Computed values

Ag2Ga2SeSTe2 (space group C2), +1% biaxial strain in the (001) plane; DFT-PBEsol; calculated bandgap: 0.41 eV
Fe$_2$PdSe$_4$ (space group C2/m, no. 12); DFT-HSE06; calculated bandgap: 0.00 eV
PbFCl-type NdSeF; DFT-r2SCAN (remark: 4f levels left out); calculated bandgap: 1.37 eV
C22H20CdN6O10 (space group P-1); DFT-HSE06; calculated bandgap: 3.27 eV
Sr$_2$Cr$_{0.75}$Al$_{0.25}$TaO$_6$ (space group Fm$\bar{3}$m, no. 225), randomly substituted solid solution; DFT-HSE06 (remark: The cell didn't keep the structure that is given, since the atoms of one kind of site moved 0.18 Å together, so its values are those of a distorted form); calculated bandgap: 4.07 eV
Sc8PTe4Se3 (space group R-3m); DFT-r2SCAN; calculated bandgap: 0.00 eV
Zn29PtTe24S6 (space group C2); HSEsol; calculated bandgap: 1.03 eV
Ti2Rh2Co3Ni (space group Fmmm), -1.2% uniaxial strain along [001]; HISS; calculated bandgap: 0.00 eV
CdO$_2$ (space group Pa$\bar{3}$, no. 205), on the lattice of MgO2; DFT-HSE06; calculated bandgap: 3.87 eV
CaTiO$_3$ (space group R$\bar{3}$, no. 148); DFT-HSE06; calculated bandgap: 5.43 eV [measured: CaTiO3 (Pnma): band gap = 3.5 eV (powder)]
Ru2PtNiAl4 (space group P4mm), on the lattice of Ru2CoNiAl4; DFT-r2SCAN; calculated bandgap: 0.00 eV
PtInF$_6$ (space group P$\bar{1}$, no. 2); DFT-HSE06; calculated bandgap: 2.81 eV
K$_4$Au$_6$S$_5$ (space group P$\bar{6}$2c, no. 190); DFT-HSE06; calculated bandgap: 2.29 eV
Ca$_2$AuPd (space group Fm$\bar{3}$m, no. 225); HSEsol; calculated bandgap: 0.00 eV
Cs1 I2 Tl1 (space group R3m, No. 160); DD-r2SCANH; calculated bandgap: 4.82 eV
BeCd$_4$Se$_5$ (space group I$\bar{4}$, no. 82); DFT-HSE06; calculated bandgap: 1.93 eV
GaTaO$_4$ (space group Cmmm, no. 65); GW (G0W0 from PBE); calculated bandgap: 3.46 eV [measured: GaTaO4 (P2/c): band gap = 4.61 eV (powder, diffuse reflectance)]
NaNpMo$_2$O$_8$ (space group I$\bar{4}$, no. 82); DFT-HSE06; calculated bandgap: 1.69 eV
MgCd$_2$SSe$_2$ (space group P3m1, no. 156); DFT-HSE06; calculated bandgap: 1.10 eV
Ta$_3$W (space group P4/mmm, no. 123); LDA (VWN); calculated bandgap: 0.00 eV
CaIrIn$_6$ (space group P4/mmm, no. 123); DFT-r2SCAN; calculated bandgap: 0.00 eV
Cs$_3$PaNp$_2$S$_6$ (space group C2/m, no. 12); DFT-HSE06; calculated bandgap: 0.00 eV
Na$_2$MnGeS$_4$ (space group I$\bar{4}$, no. 82); DFT-HSE06; calculated bandgap: 3.25 eV
In5Ga2Sn2 (space group C2/m); DFT-r2SCAN; calculated bandgap: 0.00 eV
kermesite (Sb$_2$OS$_2$); GW (G0W0 from r2SCAN); calculated bandgap: 2.21 eV
K$_6$NbTlAs$_4$ (space group Pnma, no. 62); DFT-HSE06; calculated bandgap: 1.79 eV
CaMgBiBr (space group R$\bar{3}$m, no. 166), on the lattice of CaMgBiI; HSE06+D3; calculated bandgap: 1.98 eV
PbCuAsS$_3$ (space group Pmn2$_1$, no. 31); DFT-HSE06; calculated bandgap: 1.72 eV [measured: band gap = 1.33 eV (295 K)]
Ti$_3$Mo$_2$Tc$_2$ (space group I4/mmm, no. 139); DFT-r2SCAN; calculated bandgap: 0.00 eV
Pr$_4$B$_4$O$_{11}$F$_2$ (space group C2/c, no. 15); DFT-HSE06 (remark: 4f levels left out); calculated bandgap: 6.77 eV
Ni2MnTe3 (space group P21/m); r2SCAN+rVV10; calculated bandgap: 0.00 eV
MoRhCu (space group Imm2, no. 44); DFT-r2SCAN; calculated bandgap: 0.00 eV